Experimental results

composition, source, unit cell volume [Å³]
"GeO2 (P42/mnm, Z = 2, diffraction)", measured, 55.24
"KSrPO4 (Pnma, 28 atoms per cell, 293 K, diffraction)", measured, 394.2
"C10H8CoN6O4S2 (P-1, 31 atoms per cell, 293 K, diffraction)", measured, 354.3
"Fe2O3 (R-3c, hexagonal axes, 30 atoms per cell, diffraction)", measured, 300.7
"NbN (WC type, P-6m2, Z = 1, N-deficient, NbN0.80-NbN0.90)", measured, 20.89
"ScSi2 (P6/mmm, Z = 1, diffraction)", measured, 44.9
"C8H8N2Na2O14U (P-1, Z = 1, 100 K, diffraction)", measured, 366
"LaCrO3 (Pnma, Z = 4)", measured, 234.7
"Cs3TaS4 (Pnma, Z = 4, 153 K, diffraction)", measured, 1135
"PaO (NaCl type, Fm-3m, 8 atoms per cell, 298 K)", measured, 122.1
"SmRh (Pm-3m, Z = 1, diffraction)", measured, 41.57
"SrAl2B2O7 (R32, hexagonal axes, Z = 3, diffraction)", measured, 498.4